Calculated properties

Crystal  Space group  Case  experiment  Functional  Remark  Result
rock-salt SrSe  Fm-3m  -  -  PBEsol  -  directionally averaged linear coefficient of thermal expansion (CTE) at 300 K 14.41 ppm/°C; average Grüneisen parameter at 300 K 1.457; constant-pressure heat capacity (Cp) at 300 K 49.40 J/(mol K); S(298.15 K) 81.20 J/(mol K)
YRu₃B₂  P6/mmm  -  -  PET-OMAD-S (machine-learned potential)  -  directionally averaged linear coefficient of thermal expansion (CTE) at 300 K 7.931 ppm/°C; average Grüneisen parameter at 300 K 1.976; constant-pressure heat capacity (Cp) at 300 K 127.92 J/(mol K); S(298.15 K) 154.20 J/(mol K)
CsCl-type VMn  -  -  -  PBEsol  -  directionally averaged linear coefficient of thermal expansion (CTE) at 300 K 6.458 ppm/°C; average Grüneisen parameter at 300 K 1.595; constant-pressure heat capacity (Cp) at 300 K 44.76 J/(mol K); S(298.15 K) 44.60 J/(mol K)
fcc Li  -  -  Li (Im-3m): linear thermal expansion coefficient 46 10⁻⁶/K (298 K), heat capacity 24.77 J/(mol K) (298.15 K); Li (bcc, Im-3m): Grüneisen parameter 0.9, standard entropy 29.12 J/(mol K) (298 K)  PET-OMAD-S (machine-learned potential)  -  directionally averaged linear coefficient of thermal expansion (CTE) at 300 K 39.45 ppm/°C; average Grüneisen parameter at 300 K 0.856; constant-pressure heat capacity (Cp) at 300 K 23.29 J/(mol K); S(298.15 K) 26.66 J/(mol K)
NiRu2Ga3  P-3m1  -  -  PBEsol  -  directionally averaged linear coefficient of thermal expansion (CTE) at 300 K 10.32 ppm/°C; average Grüneisen parameter at 300 K 2.154; constant-pressure heat capacity (Cp) at 300 K 144.24 J/(mol K); S(298.15 K) 188.40 J/(mol K)
Hf₃TiN₄  Pm-3m  -  -  PBEsol  -  directionally averaged linear coefficient of thermal expansion (CTE) at 300 K 6.203 ppm/°C; average Grüneisen parameter at 300 K 1.813; constant-pressure heat capacity (Cp) at 300 K 158.96 J/(mol K); S(298.15 K) 165.20 J/(mol K)
K  Im-3m  at 6 GPa  K (Im-3m) at ambient pressure: linear thermal expansion coefficient 84 10⁻⁶/K (mean, mostly over 0-100 C), Grüneisen parameter 1.34 (293 K, from expansion), heat capacity 29.6 J/(mol K) (298.15 K, evaluated compilation), standard entropy 15.2 cal/(mol K) (298 K, heat capacity integration)  PET-OMAD-S (machine-learned potential)  -  directionally averaged linear coefficient of thermal expansion (CTE) at 300 K 25.28 ppm/°C; average Grüneisen parameter at 300 K 1.474; constant-pressure heat capacity (Cp) at 300 K 25.30 J/(mol K); S(298.15 K) 48.22 J/(mol K)
face-centered cubic Pd  -  -  linear thermal expansion coefficient 11.1 10⁻⁶/K (fcc, 293 to 373 K), Grüneisen parameter 2.3 (298 K), heat capacity 26 J/(mol K) (fcc, 298 K), standard entropy 9.06 cal/(mol K) (fcc)  PBEsol  -  directionally averaged linear coefficient of thermal expansion (CTE) at 300 K 10.29 ppm/°C; average Grüneisen parameter at 300 K 2.208; constant-pressure heat capacity (Cp) at 300 K 25.60 J/(mol K); S(298.15 K) 35.87 J/(mol K)
B1 ZrC  -  -  linear thermal expansion coefficient 6.7 10⁻⁶/K (face-centred cubic, 293 to 873 K), heat capacity 37.8 J/(mol K) (B1), standard entropy 33.3 J/(mol K) (cubic, 298 K)  PBEsol  -  directionally averaged linear coefficient of thermal expansion (CTE) at 300 K 5.469 ppm/°C; average Grüneisen parameter at 300 K 1.586; constant-pressure heat capacity (Cp) at 300 K 37.88 J/(mol K); S(298.15 K) 32.68 J/(mol K)
cubic AlAs  -  -  linear thermal expansion coefficient 5.2 10⁻⁶/K (300 K), Grüneisen parameter 0.66 (high-temperature value, thermal expansion), heat capacity 46 J/(mol K) (single crystal), standard entropy 60.2 J/(mol K) (cubic, 298 K)  PBEsol  -  directionally averaged linear coefficient of thermal expansion (CTE) at 300 K 3.909 ppm/°C; average Grüneisen parameter at 300 K 0.531; constant-pressure heat capacity (Cp) at 300 K 44.22 J/(mol K); S(298.15 K) 55.30 J/(mol K)
RbCl  R-3m  -  RbCl (B1, Fm-3m): standard entropy 95.9 J/(mol K) (298.15 K); RbCl (Fm-3m): linear thermal expansion coefficient 38.13 10⁻⁶/K (powder, 293 to 463 K, X-ray diffraction), heat capacity 52 J/(mol K); RbCl (rock salt, Fm-3m): Grüneisen parameter 1.609 (295 K)  PBEsol  -  directionally averaged linear coefficient of thermal expansion (CTE) at 300 K 50.43 ppm/°C; average Grüneisen parameter at 300 K 2.220; constant-pressure heat capacity (Cp) at 300 K 53.94 J/(mol K); S(298.15 K) 94.58 J/(mol K)
Ca₃PbS₄  Pm-3m  -  -  PBEsol  -  directionally averaged linear coefficient of thermal expansion (CTE) at 300 K 13.76 ppm/°C; average Grüneisen parameter at 300 K 1.538; constant-pressure heat capacity (Cp) at 300 K 190.72 J/(mol K); S(298.15 K) 257.52 J/(mol K)
rock salt LiBr  -  at 15 GPa  LiBr (Fm-3m) at ambient pressure: linear thermal expansion coefficient 49.8 10⁻⁶/K (293 K), heat capacity 48.91 J/(mol K) (298 K), standard entropy 74.27 J/(mol K) (298.15 K); LiBr (rock salt, Fm-3m) at ambient pressure: Grüneisen parameter 1.834 (300 K)  PBEsol  -  directionally averaged linear coefficient of thermal expansion (CTE) at 300 K 12.89 ppm/°C; average Grüneisen parameter at 300 K 1.402; constant-pressure heat capacity (Cp) at 300 K 43.90 J/(mol K); S(298.15 K) 51.82 J/(mol K)
rock salt ScBi  -  -  -  PET-OMAD-S (machine-learned potential)  -  directionally averaged linear coefficient of thermal expansion (CTE) at 300 K 14.45 ppm/°C; average Grüneisen parameter at 300 K 1.673; constant-pressure heat capacity (Cp) at 300 K 49.04 J/(mol K); S(298.15 K) 80.66 J/(mol K)
Zr₃TiNi₄Sn₄  P-43m  -  -  PBEsol  -  directionally averaged linear coefficient of thermal expansion (CTE) at 300 K 8.236 ppm/°C; average Grüneisen parameter at 300 K 1.568; constant-pressure heat capacity (Cp) at 300 K 283.2 J/(mol K); S(298.15 K) 366.8 J/(mol K)
L12 Pd₃Pt  -  -  -  PBEsol  -  directionally averaged linear coefficient of thermal expansion (CTE) at 300 K 9.582 ppm/°C; average Grüneisen parameter at 300 K 2.293; constant-pressure heat capacity (Cp) at 300 K 102.24 J/(mol K); S(298.15 K) 146.92 J/(mol K)
face-centered cubic Pt  -  -  linear thermal expansion coefficient 9 10⁻⁶/K (at STP), Grüneisen parameter 2.54 (fcc), heat capacity 26.1 J/(mol K) (fcc, 293 K), standard entropy 10 cal/(mol K) (fcc)  PBEsol  -  directionally averaged linear coefficient of thermal expansion (CTE) at 300 K 8.271 ppm/°C; average Grüneisen parameter at 300 K 2.572; constant-pressure heat capacity (Cp) at 300 K 25.79 J/(mol K); S(298.15 K) 40.69 J/(mol K)
Li₄SeS  P4/mmm  -  -  PBEsol  -  directionally averaged linear coefficient of thermal expansion (CTE) at 300 K 22.88 ppm/°C; average Grüneisen parameter at 300 K 1.223; constant-pressure heat capacity (Cp) at 300 K 130.86 J/(mol K); S(298.15 K) 134.28 J/(mol K)
rock-salt RbH  Fm-3m  -  -  PBEsol  doubtful  directionally averaged linear coefficient of thermal expansion (CTE) at 300 K 37.25 ppm/°C; average Grüneisen parameter at 300 K 1.124; constant-pressure heat capacity (Cp) at 300 K 40.58 J/(mol K); S(298.15 K) 62.86 J/(mol K)
Ba₄TeSe₃  Pm-3m  -  -  PET-OMAD-S (machine-learned potential)  -  directionally averaged linear coefficient of thermal expansion (CTE) at 300 K 16.21 ppm/°C; average Grüneisen parameter at 300 K 1.590; constant-pressure heat capacity (Cp) at 300 K 200.96 J/(mol K); S(298.15 K) 386.16 J/(mol K)
B₄AsN₃  P-43m  -  -  PET-OMAD-S (machine-learned potential)  -  directionally averaged linear coefficient of thermal expansion (CTE) at 300 K 4.361 ppm/°C; average Grüneisen parameter at 300 K 1.271; constant-pressure heat capacity (Cp) at 300 K 101.44 J/(mol K); S(298.15 K) 60.144 J/(mol K)
Mg₈Pb₃Ge  Pm-3m  -  -  PET-OMAD-S (machine-learned potential)  -  directionally averaged linear coefficient of thermal expansion (CTE) at 300 K 16.42 ppm/°C; average Grüneisen parameter at 300 K 1.184; constant-pressure heat capacity (Cp) at 300 K 288.8 J/(mol K); S(298.15 K) 436.8 J/(mol K)
CsCl-type PdCa  -  -  -  PET-OMAD-S (machine-learned potential)  -  directionally averaged linear coefficient of thermal expansion (CTE) at 300 K 18.72 ppm/°C; average Grüneisen parameter at 300 K 1.747; constant-pressure heat capacity (Cp) at 300 K 49.58 J/(mol K); S(298.15 K) 84.68 J/(mol K)
Zr  Fm-3m  -  Zr (P63/mmc): linear thermal expansion coefficient 5.7 10⁻⁶/K (polycrystal, 298 K, CRC Handbook value), Grüneisen parameter 1.09, standard entropy 38.99 J/(mol K) (298.15 K); Zr (α, P63/mmc): heat capacity 6.06 cal/(mol K) (298 K)  PBEsol  -  directionally averaged linear coefficient of thermal expansion (CTE) at 300 K 7.295 ppm/°C; average Grüneisen parameter at 300 K 1.113; constant-pressure heat capacity (Cp) at 300 K 25.46 J/(mol K); S(298.15 K) 43.20 J/(mol K)
rock salt TiN  -  at 2.5 GPa  TiN (B1-NaCl, Fm-3m) at ambient pressure: linear thermal expansion coefficient 9.4 10⁻⁶/K; TiN (Fm-3m) at ambient pressure: standard entropy 7.24 cal/(mol K) (S(298.15 K) - S(0 K)); TiN (rock-salt, Fm-3m) at ambient pressure: heat capacity 37.07 J/(mol K) (298 K)  PBEsol  -  directionally averaged linear coefficient of thermal expansion (CTE) at 300 K 6.364 ppm/°C; average Grüneisen parameter at 300 K 1.808; constant-pressure heat capacity (Cp) at 300 K 37.02 J/(mol K); S(298.15 K) 29.30 J/(mol K)
Au  Fm-3m  -  linear thermal expansion coefficient 14.2 10⁻⁶/K (298 K, CRC Handbook value), Grüneisen parameter 3, heat capacity 25.4 J/(mol K) (fcc), standard entropy 47.4 J/(mol K) (fcc, 298.15 K)  PBEsol  -  directionally averaged linear coefficient of thermal expansion (CTE) at 300 K 14.55 ppm/°C; average Grüneisen parameter at 300 K 3.170; constant-pressure heat capacity (Cp) at 300 K 25.72 J/(mol K); S(298.15 K) 47.99 J/(mol K)
hexagonal Li₃Sb  P6₃/mmc  -  -  PBEsol  -  directionally averaged linear coefficient of thermal expansion (CTE) at 300 K 17.91 ppm/°C; α⊥c(300 K) 20.96 ppm/°C; linear thermal expansion coefficient parallel to the c axis at 300 K 11.80 ppm/°C; average Grüneisen parameter at 300 K 0.844; constant-pressure heat capacity (Cp) at 300 K 89.04 J/(mol K); S(298.15 K) 111.08 J/(mol K)
Na₂In₂Se₃S  Cm  -  -  PBEsol  -  directionally averaged linear coefficient of thermal expansion (CTE) at 300 K 20.09 ppm/°C; average Grüneisen parameter at 300 K 1.498; constant-pressure heat capacity (Cp) at 300 K 197.04 J/(mol K); S(298.15 K) 307.20 J/(mol K)
NaLiSe  F-43m  -  -  PET-OMAD-S (machine-learned potential)  -  directionally averaged linear coefficient of thermal expansion (CTE) at 300 K 23.31 ppm/°C; average Grüneisen parameter at 300 K 1.135; constant-pressure heat capacity (Cp) at 300 K 71.58 J/(mol K); S(298.15 K) 100.17 J/(mol K)
fcc Cu  -  -  linear thermal expansion coefficient 16.5 10⁻⁶/K (fcc, 298 K), Grüneisen parameter 2 (fcc), heat capacity 5.8 cal/(mol K) (293 K, Cp), standard entropy 33.15 J/(mol K) (298.15 K)  PET-OMAD-S (machine-learned potential)  -  directionally averaged linear coefficient of thermal expansion (CTE) at 300 K 15.72 ppm/°C; average Grüneisen parameter at 300 K 2.080; constant-pressure heat capacity (Cp) at 300 K 24.20 J/(mol K); S(298.15 K) 31.75 J/(mol K)
Lu3TiH8  Pm-3m  -  -  PET-OMAD-S (machine-learned potential)  -  directionally averaged linear coefficient of thermal expansion (CTE) at 300 K 7.811 ppm/°C; average Grüneisen parameter at 300 K 1.902; constant-pressure heat capacity (Cp) at 300 K 131.3 J/(mol K); S(298.15 K) 156.7 J/(mol K)
CsCl-type CsBr  -  -  linear thermal expansion coefficient 47.9 10⁻⁶/K (293 to 323 K), Grüneisen parameter 2 (283 K), heat capacity 52.93 J/(mol K) (298 K), standard entropy 113.1 J/(mol K) (298 K)  PET-OMAD-S (machine-learned potential)  -  directionally averaged linear coefficient of thermal expansion (CTE) at 300 K 52.04 ppm/°C; average Grüneisen parameter at 300 K 2.231; constant-pressure heat capacity (Cp) at 300 K 54.70 J/(mol K); S(298.15 K) 115.16 J/(mol K)